First-principles data

| Crystal | Space group | Method | Remark | Result | experiment |
|---|---|---|---|---|---|
| rhombohedral Pu3AsO3 | R-3 | HSE06 | - | calculated smallest valence-to-conduction band separation at the same k-point 0.44 eV | - |
| monoclinic AlSO4F | C2/c | HSE06 | - | calculated smallest valence-to-conduction band separation at the same k-point 8.41 eV; calculated band gap with SOC 8.41 eV | - |
| K3Ag2ZnF9 | C2/m | HSE06 | - | calculated smallest valence-to-conduction band separation at the same k-point 0.19 eV | - |
| TcAs4 | C2/c | HSE06 | - | calculated smallest valence-to-conduction band separation at the same k-point 1.12 eV; calculated band gap with SOC 0.88 eV; ρ_calc 6.96 g cm⁻³; decomposition energy (negative if stable) -15 meV per atom | - |
| LaCdPO | R-3m | HSE06 | - | calculated smallest valence-to-conduction band separation at the same k-point 2.17 eV; calculated band gap with SOC 2.06 eV; ρ_calc 6.09 g cm⁻³; decomposition energy (negative if stable) -30 meV per atom | - |
| CaNp(PO4)2 | C2 | HSE06 | - | calculated smallest valence-to-conduction band separation at the same k-point 3.52 eV | - |
| Y2SiO4S | Pbcm | HSE06 | - | calculated smallest valence-to-conduction band separation at the same k-point 3.73 eV; calculated band gap with SOC 3.70 eV | - |
| rhombohedral NpY3K3Se8 | R-3m | HSE06 | - | calculated smallest valence-to-conduction band separation at the same k-point 2.52 eV | - |
| monoclinic Al5In3As8 | C2 | HSE06 | - | calculated smallest valence-to-conduction band separation at the same k-point 1.84 eV; ρ_calc 4.52 g cm⁻³; decomposition energy (negative if stable) 5 meV per atom | - |
| orthorhombic V3Na5F14 | Cccm | HSE06 | - | calculated smallest valence-to-conduction band separation at the same k-point 3.62 eV | - |
| tetragonal IrNa4O4 | I4/m | GW (G₀W₀@r²SCAN) | - | calculated smallest valence-to-conduction band separation at the same k-point 2.79 eV; Z_VBM 0.72; renormalisation factor Z at the conduction-band minimum 0.72 | - |
| tetragonal TlFrTe2 | I4/mcm | HSE06 | - | calculated smallest valence-to-conduction band separation at the same k-point 1.57 eV; calculated band gap with SOC 0.59 eV; calculated minimum direct band gap with spin-orbit coupling 1.42 eV | - |
| monoclinic RbKOHCl | P21/m | HSE06 | - | calculated smallest valence-to-conduction band separation at the same k-point 5.43 eV; calculated band gap with SOC 5.41 eV | - |
| C10H8CdCl2I2N2 | P21/c | HSE06 | - | calculated smallest valence-to-conduction band separation at the same k-point 3.77 eV; calculated band gap with SOC 3.46 eV; calculated minimum direct band gap with spin-orbit coupling 3.67 eV | - |
| triclinic C18H16Cl2N4O2S2 | P-1 | HSE06 | - | calculated smallest valence-to-conduction band separation at the same k-point 3.45 eV; calculated band gap with SOC 3.39 eV | - |
| tetragonal GePoO4 | I41/amd | HSE06 | - | calculated smallest valence-to-conduction band separation at the same k-point 4.74 eV; calculated band gap with SOC 3.48 eV | - |
| monoclinic ThCaK2Te4 | P2/m | HSE06 | - | calculated smallest valence-to-conduction band separation at the same k-point 1.94 eV; calculated band gap with SOC 1.69 eV; calculated minimum direct band gap with spin-orbit coupling 1.69 eV | - |
| olivine-type MnCaGeO4 | - | HSE06 | - | calculated smallest valence-to-conduction band separation at the same k-point 3.47 eV; ρ_calc 4.07 g cm⁻³; decomposition energy (negative if stable) -22 meV per atom | - |
| triclinic Ti3Fe3CsF22 | P1 | r²SCAN+U | - | calculated smallest valence-to-conduction band separation at the same k-point 3.66 eV | - |
| orthorhombic Cr2Se2ICl | Pmm2 | HSE06 | - | calculated smallest valence-to-conduction band separation at the same k-point 0.99 eV; calculated band gap with SOC 0.80 eV | - |
| monoclinic TiBiO3Cl | C2/m | HSE06 | - | calculated smallest valence-to-conduction band separation at the same k-point 4.07 eV; calculated band gap with SOC 3.44 eV; calculated minimum direct band gap with spin-orbit coupling 3.69 eV | - |
| Ce3NS3 | Pnma | HSE06 | - | calculated smallest valence-to-conduction band separation at the same k-point 1.32 eV | - |
| full-Heusler TiRu2Ge | - | HSE06 | - | calculated smallest valence-to-conduction band separation at the same k-point 0.92 eV; calculated band gap with SOC 0.68 eV; calculated minimum direct band gap with spin-orbit coupling 0.90 eV | - |
| orthorhombic NdBO3 | Pnma | r2SCAN | 4f levels left out | calculated smallest valence-to-conduction band separation at the same k-point 5.24 eV | - |
| BeSnP2 | I-42d | GW (G₀W₀@r²SCAN) | - | calculated smallest valence-to-conduction band separation at the same k-point 1.91 eV; Z_VBM 0.77; renormalisation factor Z at the conduction-band minimum 0.79; calculated band gap with SOC 1.79 eV; calculated minimum direct band gap with spin-orbit coupling 1.88 eV | - |
| monoclinic ZnTl2B2O5 | C2/c | HSE06 | - | calculated smallest valence-to-conduction band separation at the same k-point 4.21 eV | - |
| monoclinic MnSb2Se4 | C2/m | HSE06 | - | calculated smallest valence-to-conduction band separation at the same k-point 1.60 eV; calculated band gap with SOC 1.25 eV | band gap = 0.31 eV (powder, infrared diffuse reflectance) |
| Dy3Cu3Sb4 | I-43d | r2SCAN | 4f levels left out | calculated smallest valence-to-conduction band separation at the same k-point 0.48 eV | - |
| tetragonal AmAtF | P4/nmm | HSE06 | - | calculated smallest valence-to-conduction band separation at the same k-point 2.02 eV | - |
| pyrochlore V2Lu2O7 | - | HSE06 | - | calculated smallest valence-to-conduction band separation at the same k-point 2.41 eV; ρ_calc 7.74 g cm⁻³; decomposition energy (negative if stable) 41 meV per atom | - |
| triclinic Ti3Mn3Sb2O16 | P1 | HSE06 | - | calculated smallest valence-to-conduction band separation at the same k-point 2.32 eV; calculated band gap with SOC 2.22 eV | - |
| monoclinic LaAtCl2 | P21/m | HSE06 | - | calculated smallest valence-to-conduction band separation at the same k-point 3.55 eV; calculated band gap with SOC 2.80 eV; calculated minimum direct band gap with spin-orbit coupling 2.80 eV | - |